[r²SCAN with HSE06 band edges] orthorhombic La2SnS5 (space group #55), antisite tin on the sulfur sublattice, Wyckoff position 4g (0.19, 0.07, 0) (remark: further charges may be stable): transition level above valence band (+4/+3) = 0.15 eV, transition level below conduction band (+4/+3) = 0.44 eV, transition level above valence band (+3/+2) = 0.33 eV, transition level below conduction band (+3/+2) = 0.26 eV, transition level above valence band (+2/0) = 0.57 eV, transition level below conduction band (+2/0) = 0.03 eV
[r2SCAN] hexagonal LaGdCo6B4 (space group #191): net magnetic moment = 0.75 μB/atom
[r2SCAN] monoclinic WPd4Pt (space group #10): resistivity times mean free path along worst axis = 21.4 ×10⁻¹⁶ Ω m²
[r2SCAN] orthorhombic ordered SrMg0.5Zn1.5 (space group #44): formation energy = -0.16 eV/atom
[G₀W₀@r²SCAN] cubic Bi12TiO20 (space group #197): electrons' onset of fast impact ionisation by G0W0 = 7.16 eV, calculated band gap by G0W0, as the ionisation rates use it = 3.71 eV, holes' onset of fast impact ionisation by G0W0 = 7.6 eV, lifetime of electrons 15 eV above the conduction bottom by G0W0 = 0.86 fs; vs experimental value: band gap 3.1 eV (optical absorption edge)
[r²SCAN+D4] W3MoS8 (space group P-6m2): shear modulus = 40 GPa, Young's modulus = 98 GPa
[r2SCAN] orthorhombic CeB (space group #63): volume = 20.2 Å³/atom
[r²SCAN+rVV10] tetragonal TlSn2Br5 (space group #140): elastic constant (C11) = 33.8 GPa, elastic constant (C12) = 15.6 GPa, elastic constant (C13) = 11.3 GPa, elastic constant (C33) = 28.4 GPa, elastic constant (C44) = 10.7 GPa, elastic constant (C66) = 16.3 GPa
[HSE06] orthorhombic Ce2(CN2)NCl (space group #65): calculated band gap = 2.05 eV
[r2SCAN] film of AuCu3 on diamond (100): interface energy = 3.76 J/m²
[r²SCAN with HSE06 band edges] monoclinic Ca2P2S6 (space group #14), substitutional oxygen on the sulfur site, 4e (0.08, 0.19, 0.93), under optimal growth conditions for forming this defect (remark: further charges may be stable): formation energy with Fermi level in mid gap = 0.49 eV
[r2SCAN] tetragonal HfZn2Ga (space group #123): absorption of a small sphere in water (400 to 700 nm) = 11 μm²/μm³, absorption of a small sphere in water (700 to 1350 nm) = 7.2 μm²/μm³
[HSE06 + SOC] InxAl1−xP (x = 0.3125)/InxGa1−xP (x = 0.3125) interface on a (001) GaAs0.6875P0.3125 substrate: electron barrier from the first layer into the second = 0.284 eV, hole barrier from the first layer into the second = -0.346 eV, calculated first layer's gap = 2.19 eV, calculated second layer's gap = 2.13 eV
[r2SCAN] tetragonal Fe2ReAl (space group #123): calculated band gap = 0.00 eV
[r²SCAN+U] monoclinic Ag2Pb2NpO6 (space group #12): energy above hull = 79 meV/atom, density = 7.21 g/cm³
[r²SCAN with HSE06 band edges] rhombohedral ordered Mg0.5Zn0.5Se0.5S0.5 (space group #160), magnesium-site vacancy, growth conditions most conducive to defect formation: formation energy with Fermi level in mid gap = 1.54 eV
[r²SCAN+rVV10] RuO2 (100)/LaMg3 (110) stack: work of separation = 4.54 J/m², shortest distance across = 1.93 Å, contact potential = 2.22 eV
[PET-OMat-S (machine-learned potential)] tetragonal ordered CsCdP0.5Sb0.5 (space group #99): shear modulus (Hill average) = 10.85 GPa, Young's modulus (Hill average) = 26.53 GPa, elastic constant C11 = 39.25 GPa, elastic constant C12 = 9.18 GPa, elastic constant C13 = 9.53 GPa, elastic constant C33 = 17.97 GPa
[CHGNet 0.3.0 (machine-learned potential)] WC-type ZrTe, -0.75% strain applied along the [11-20] axis (remark: doubtful: it relaxed to a cell whose proportions differ from the given one's by over 8%): energy relative to the unstrained cell = 0.325 meV/atom, uniaxial stress, positive in tension = -0.540 GPa
[r2SCAN] orthorhombic ordered Si0.5Ge0.5 (space group #38), in the SiSn lattice: lowest optical phonon at the zone centre (negative if imaginary) = 85.75 cm⁻¹
[the study of a defect (r²SCAN+rVV10, against HSE06's band edges)] orthorhombic BeSiP2 (space group #33), interstitial hydrogen atom: defect's formation energy in mid-gap, under the growth that favours it = 2.02 eV
[r²SCAN+rVV10] monoclinic Ba2PaBr8 (space group #12): sizes of spin moments (with spin-orbit coupling, Pa) = 0.90 μB, net spin moment (with spin-orbit coupling) = 0.94 μB per formula unit
[r2SCAN] monoclinic Ba2CuZnSb2F14 (space group #15): gap slope with pressure = -93.6 meV/GPa, calculated gap slope with log volume = 3.11 eV, calculated least direct gap slope with log volume = 3.11 eV, log moment slope with log volume = 0.07, hydrostatic bulk modulus = 33.2 GPa
[r2SCAN] Heusler MnFe2Si: lowest optical phonon at the zone centre (negative if imaginary) = 236.9 cm⁻¹